Calculated properties

NbVAl (space group Imma) by PET-OMat-S (machine-learned potential) -> lowest optical phonon frequency at Γ (imaginary shown as negative) 101.7 cm-1
NbPt3 (space group Pm-3m) by r²SCAN -> lowest optical phonon frequency at Γ (imaginary shown as negative) 100.8 cm-1
orthorhombic V2O5 (space group Pmmn), +1.5% biaxial strain in the (100) plane by r²SCAN -> lowest optical phonon frequency at Γ (imaginary shown as negative) 69.19 cm-1, relative permittivity εr (electronic contribution, averaged over directions) 4.905, n∞ (orientational average) 2.215 [lab value: unstrained V2O5 (Pmmn): electronic permittivity 4, refractive index 2.42]
Li4SrSb2 (space group R-3m) by r²SCAN -> lowest optical phonon frequency at Γ (imaginary shown as negative) 66.67 cm-1
Hf2ZrS6 (space group Cm), +2% uniaxial strain along [100], other dimensions held by r²SCAN -> lowest optical phonon frequency at Γ (imaginary shown as negative) 60.91 cm-1, relative permittivity εr (electronic contribution, averaged over directions) 8.493, n∞ (orientational average) 2.914
LiO8 (space group Cm), +3% shear strain between [010] and [100] by GGA-PBEsol -> lowest optical phonon frequency at Γ (imaginary shown as negative) 31.66 cm-1
In2HfN3 (space group P-3m1) by GGA-PBEsol -> lowest optical phonon frequency at Γ (imaginary shown as negative) 67.32 cm-1
Be2SnGeAs4 (space group I-4), -1% biaxial strain in the (001) plane by r²SCAN -> lowest optical phonon frequency at Γ (imaginary shown as negative) 91.85 cm-1
AgCuCdSiSe4 (space group I-4), +1.2% uniaxial strain along [110] by GGA-PBEsol -> lowest optical phonon frequency at Γ (imaginary shown as negative) 31.86 cm-1
Rb2HfCl4Br2 (space group I4/m) by r2SCAN+D3(BJ)-ATM -> lowest optical phonon frequency at Γ (imaginary shown as negative) 31.08 cm-1, relative permittivity εr (electronic contribution, averaged over directions) 2.941, n∞ (orientational average) 1.715, optical birefringence (extraordinary minus ordinary) 0.042
Zr3PtSe8 (space group P-3m1), at 3 GPa by r2SCAN+D3(BJ) -> lowest optical phonon frequency at Γ (imaginary shown as negative) 25.09 cm-1
Ca2CdSeO6 (space group R-3) by GGA-PBEsol -> lowest optical phonon frequency at Γ (imaginary shown as negative) 122.4 cm-1, relative permittivity εr (electronic contribution, averaged over directions) 4.632, n∞ (orientational average) 2.152, optical birefringence (extraordinary minus ordinary) -0.024
In4As2PSb (space group I-4), -1% biaxial strain in the (001) plane by r²SCAN -> lowest optical phonon frequency at Γ (imaginary shown as negative) 51.11 cm-1
Ta3Li2 (space group I4/mmm) by HISS -> lowest optical phonon frequency at Γ (imaginary shown as negative) 93.89 cm-1
VRu2Zn (space group P4/mmm), -0.5% uniaxial strain along [110] by HSE03 -> lowest optical phonon frequency at Γ (imaginary shown as negative) 97.26 cm-1
zinc-blende BP (space group F-43m), +1% uniaxial strain along [110] by GGA-PBEsol -> lowest optical phonon frequency at Γ (imaginary shown as negative) 797.9 cm-1, relative permittivity εr (electronic contribution, averaged over directions) 9.343, n∞ (orientational average) 3.057 [lab value: unstrained BP (F-43m): refractive index 2.98 (single crystal, Brewster angle at 778 nm); unstrained BP (zinc-blende, F-43m): electronic permittivity 8.2]